Calculations on Rh4YGe6 in I-42m, tetragonal with r2SCAN yield a plasma energy (a) of 3.5 eV and a plasma energy (c) of 1.4 eV.

With r²SCAN+rVV10 with HSE06 band edges, we obtain for a vacancy on the tellurium sublattice (VTe) in Mg2TeSe in Cm, monoclinic (site 2a at 0.67 0 0.53) (remark: further charges may be stable) a transition level above valence band (+2/0) of 1.50 eV, a transition level below conduction band (+2/0) of 1.51 eV, a transition level above valence band (0/-1) of 2.87 eV and a transition level below conduction band (0/-1) of 0.14 eV.

Calculations on a freestanding sheet of Sn2Ge2S3Se5 in Pm, monoclinic (1 layer) with r²SCAN+D3(BJ) yield a cleavage energy of 0.3 J/m2.

With r²SCAN+rVV10, we obtain for La2YScO in P4/mmm an interband ε2 (3 eV) of 8.1 and an interband ε2 (5 eV) of 4.4.

With HSE06, we obtain for ZrS3 in Cmcm a theoretical band gap of 1.8 eV. Experimentally, ZrS3 (ZrSe3 type, P21/m) has an optical gap of 2.08 eV (single crystal, indirect exciton gap, E perpendicular to b, optical absorption).

Calculations on HfY2O5 in C2/c, monoclinic with r2SCAN yield a lowest optical phonon at the zone centre (negative if imaginary) of 96.92 cm⁻¹, a mean electronic relative permittivity of 3.926 and a long-wavelength refractive index (mean over directions) of 1.982.

With r²SCAN+rVV10, we obtain for TlNF in P2_1/c, monoclinic a volume of 21 Å³/atom.

With r2SCAN, we obtain for K3GeSe3 in C2/m, monoclinic a lattice constant a of 9.085 Å, a lattice constant b of 12.90 Å, a lattice constant c of 8.475 Å, a density of 3.194 g/cm³, a mean distance to the nearest neighbour of 2.777 Å and a β of the conventional cell of 116.7 °. In experiments on K3GeSe3 (phase not stated), the density is 3.23 g/cm³ (single crystal, directly measured).

Calculations on La2Zn2Ga in C2/m with r2SCAN yield an elastic constant (C44) of 43.4 GPa, an elastic constant (C55) of 12.5 GPa, an elastic constant (C66) of 25.0 GPa, an elastic constant (C15) of -3.5 GPa, an elastic constant (C25) of 2.2 GPa and an elastic constant (C35) of 2.1 GPa.

Calculations on the (101) surface of ZrCo2Si2 in I4/mmm (ending in half a plane of Zr over Co) with r2SCAN yield a work function of 3.8 eV.

Calculations on the (201) surface of Tm2O3 in Ia-3 (ending in O (out of TmO2) over Tm, TmO (out of TmO2) and 2 O) with r2SCAN (remark: 4f levels left out) yield a theoretical gap at face of 1.53 eV.

Calculations on a magnesium-for-yttrium substitution (MgY) in Y2C3N6 in R-3c, rhombohedral with r²SCAN with HSE06 band edges (remark: further charges may be stable) yield an emission width at 300 K (electron capture at charge 0) of 0.60 eV.

With r2SCAN, we obtain for chrysoberyl (Al2BeO4) a formation energy of -3.2 eV/atom. Experimentally, it has a formation enthalpy of -2301 kJ/mol (298 K, Kubaschewski's thermochemical tables).

Calculations on Ta3Sn in Pm-3n (+2% biaxial strain in the (110) plane, other dimensions held) with PBEsol yield a density of states within about 0.2 eV of the Fermi level of 1.137 states/eV per atom, an energy relative to the unstrained cell of 17.58 meV/atom and a mean in-plane stress, positive in tension of 7.425 GPa.

Calculations on P3221 SiO2(01-11) on Pnma GeS(100) with r²SCAN+rVV10 with HSE06 band edges yield a valence offset (film less substrate) of -3.18 eV and a conduction offset (film less substrate) of 3.00 eV.

With rigid-ion Morse (force field), we obtain for zircon (ZrSiO4) (+1% biaxial strain in the (110) plane) a volume of 11 Å³/atom. When unstrained ZrSiO4 (I41/amd) is measured, the volume is 10.99 Å³/atom (diffraction).

With r²SCAN+rVV10, we obtain for I4/mcm W5Si3(100) on Im-3m Nb(110) a work of separation of 3.50 J/m², a shortest distance across of 2.48 Å and a contact potential of -0.379 eV.

With r²SCAN with HSE06 band edges, we obtain for an aluminum-for-silicon substitution (AlSi) in Ba5Si2N6 in P2_12_12_1, orthorhombic (site 4a at 0.19 0.38 0.15) an emission width at 300 K (electron capture at charge 0) of 0.39 eV.

Calculations on BiCu7O12 in Im-3 with r²SCAN+U yield a largest atomic moment of 0.86 μB and a magnetisation of 0.00 T.

With r²SCAN+U, we obtain for PaFe2LaO8 in I-4m2, tetragonal an energy above hull of 193 meV/atom, a density of 5.94 g/cm³ and a formation energy with spin-orbit coupling of -2.569 eV/atom.

Calculations on the (110) surface of YAl2 in Fd-3m (ending in YAl over Al) with r2SCAN yield a work function of 3.3 eV.

With r2SCAN, we obtain for a film of NbB on GaAs(001) an interface energy of 1.55 J/m².

Calculations on CaCoPdSi2 in I-4m2 with r2SCAN yield a plasma frequency of 3.48 eV, a rms Fermi velocity of 4.37 ×10⁵ m/s, a resistivity times mean free path of 18.9 ×10⁻¹⁶ Ω m², a lowest plasma frequency of 3.40 eV, a highest plasma frequency of 3.63 eV and a resistivity times mean free path along best axis of 18.9 ×10⁻¹⁶ Ω m².

Calculations on CuSrAs in P-6m2, hexagonal with r2SCAN yield a volume of 22 Å³/atom.

With r²SCAN+rVV10, we obtain for H2I3 in Fdd2, orthorhombic a colour CIELAB (L*) of 65, a colour CIELAB (a*) of 1, a colour CIELAB (b*) of -1 and a colour CIELAB (C*) of 2.

With r²SCAN+rVV10, we obtain for monoclinic Hf2Te(100) on an orthorhombic YCrO3(100) substrate a shortest distance across of 2.03 Å and an interface dipole of 0.30 eV.

With r2SCAN, we obtain for CuLaPF in P4/nmm, tetragonal a volume of 16 Å³/atom.

Calculations on VInZn2O6 in C2/c, monoclinic with r²SCAN shifted to the HSE06 gap yield a refractive index at long wavelengths of 2.05, an electronic permittivity of 4.20, a refractive index at 589 nm of 2.11, a birefringence at long wavelengths of 0.126, a birefringence at 589 nm of 0.137 and a Abbe number of 23.

With HSE06 + spin-orbit coupling, we obtain for the interface of In0.125Ga0.875As0.1875P0.625Sb0.1875 with GaAs (substrate: GaAs(001)) an electron barrier from the first layer into the second of -0.240 eV, a hole barrier from the first layer into the second of 0.00368 eV, a theoretical first layer's gap of 1.54 eV and a theoretical second layer's gap of 1.30 eV.

With r2SCAN, we obtain for BaLa2Ni4Ga2 in C2/m a nearest neighbours (Ni–Ga) of 2.40 Å, a nearest neighbours (La–Ni) of 2.94 Å and a nearest neighbours (Ba–Ni) of 2.99 Å.

Calculations on C15 Ir2Zr with mBEEF yield a theoretical band gap of 0.0 eV. In experiments on it, the band gap is 0 eV (Laves, a metal, no gap).

Calculations on tetragonal TlInTe2(110) on a rhombohedral InSe(0001) substrate with r²SCAN+rVV10 yield a work of separation of 0.22 J/m², a shortest distance across of 3.58 Å and an interface dipole of -0.09 eV.